Computed values

| Formula | Space group | Case | Functional | Remark | Surface ionization energy [eV] | experiment |
|---|---|---|---|---|---|---|
| Rb2Se5 | P212121 | (001) surface, ending in Rb over Se, from the bulk band edges | r²SCAN+rVV10 | - | 3.8 | - |
| Sr2Cu2ZnO2S2 | I4/mmm | (001) surface, ending in half a plane of S over Sr, from the bulk band edges | HSE06 | - | 5.0 | - |
| tetragonal AgCd₂AlS₄ | #121 | (101)-oriented surface | r²SCAN+rVV10 | - | 6.1 | - |
| Rb2AgRhCl6 | Fm-3m | (110) surface, 7.0 Å film | r²SCAN | - | 6.2 | - |
| NaAlI4 | Pnma | (100) surface, ending in 2 I over Na, from the bulk band edges | HSE06 | - | 6.8 | - |
| tetragonal Na₂HgSe₂ | #139 | (100)-oriented surface, 10.6 Å film | HSE06 | - | 4.5 | - |
| AgCuIn2Te2Se2 | C2 | (110) surface, ending in Ag over Se, from the bulk band edges | r²SCAN+rVV10 | - | 5.1 | - |
| orthorhombic ordered Hg₀.₅Cd₀.₅Te | #55 | (100)-oriented surface | r²SCAN | - | 5.3 | - |
| palmierite-type Ba3Nb2O8 | R-3m | (10-11) surface, ending in half a plane of Ba over Ba and O, from the bulk band edges | HSE06 | - | 5.8 | - |
| monoclinic CuNiO₂ | #12 | (100)-oriented surface, outermost layer O, subsurface CuNi, from the bulk band edges | HSE06 | - | 5.8 | - |
| GaCrSnO6 | P42nm | (100) surface, ending in 3 O over GaCrSn, from the bulk band edges | HSE06 | - | 8.2 | - |
| Mg2V3O8 | C2/m | (110) surface, ending in O over O and MgV, from the bulk band edges | r²SCAN+U | - | 5.8 | - |
| rhombohedral FrOsF₆ | #148 | (112̄0)-oriented surface, 4.0 Å film | PBEsol | - | 6.4 | - |
| tetragonal Si₂BP | #122 | (112)-oriented surface, outermost layer BP, subsurface Si, from the bulk band edges | HSE06 | - | 5.5 | - |
| beta-strontium orthosilicate | #14 | (001)-oriented surface | r²SCAN | - | 4.5 | - |
| rhombohedral KTlO₂ | #166 | (213̄4)-oriented surface, outermost layer KTlO₂, subsurface KTlO₂, from the bulk band edges | r²SCAN | - | 4.7 | - |
| LiBi2Cl7 | P-1 | (100) surface | r²SCAN+rVV10 | - | 8.0 | - |
| G-type lanthanum disilicate | - | (101̄)-oriented surface | r²SCAN | - | 5.2 | - |
| tetragonal aluminum nitride | #136 | (110)-oriented surface, outermost layer half a plane of Al₂N₂, subsurface AlN, from the bulk band edges | HSE06 | - | 6.7 | AlN (P63mc): surface ionisation energy = 9.5 eV (air-exposed epitaxial film, unchanged after sputter and anneal, synchrotron ARUPS) |
| cubic Ca₆NbO₈ | #225 | (110)-oriented surface, outermost layer half a plane of Ca, subsurface 2 O, from the bulk band edges | HSE06 | - | 3.7 | - |
| orthorhombic GaAlO₃ | #33 | (010)-oriented surface, outermost layer half a plane of O, subsurface half a plane of O, Al, Ga₂AlO₃, O, O, Ga₂AlO₃, Al and 2 O, from the bulk band edges | r²SCAN | - | 8.2 | - |
| cubic Ni₄TiGeO₈ | #216 | (111)-oriented surface, outermost layer half a plane of Ni, subsurface 4 O and Ge, from the bulk band edges | r²SCAN+U | - | 4.9 | - |
| monoclinic zinc thioaluminate | #4 | (001)-oriented surface | r²SCAN | - | 7.0 | - |
| tetragonal TlSn₂Br₅ | #140 | (101)-oriented surface, outermost layer half a plane of Br, subsurface Br and Sn, from the bulk band edges | r²SCAN+rVV10 | - | 6.5 | - |
| monoclinic Sr₆Y₂Al₄O₁₅ | #5 | (100)-oriented surface, outermost layer O, subsurface O and Al, from the bulk band edges | r²SCAN | - | 6.5 | - |
| LuCuSi | P63/mmc | (11-20) surface, 4.1 Å film | PBEsol | - | 4.1 | - |
| orthorhombic potassium strontium phosphate | #62 | (210)-oriented surface, outermost layer O, subsurface O, from the bulk band edges | HSE06 | - | 7.2 | - |
| orthorhombic HoCuS₂ | #62 | (101)-oriented surface, outermost layer S, subsurface Cu, from the bulk band edges | HSE06 | 4f levels left out | 6.1 | - |
| hexagonal yttrium indium oxide | #185 | (213̄0)-oriented surface, outermost layer In₀.₅O (out of YInO₃), subsurface half a plane of O, YIn₀.₅O (out of YInO), half a plane of O and YInO₃, from the bulk band edges | HSE06 | - | 6.5 | - |
| tetragonal CaZnF₄ | #88 | (112)-oriented surface, outermost layer F, subsurface 2 F, from the bulk band edges | r²SCAN | - | 9.2 | - |
| monoclinic tin disulfide | #14 | (001)-oriented surface | r²SCAN+rVV10 | - | 6.9 | SnS2 (2H polytype, hexagonal layered, P-3m1): surface ionisation energy = 6.44 eV (single crystal, (001) face, 300 K, XPS valence band and secondary electron cut-off) |
| triclinic bismuth niobate | #2 | (001)-oriented surface, outermost layer O, subsurface Bi, from the bulk band edges | HSE06 | - | 7.4 | - |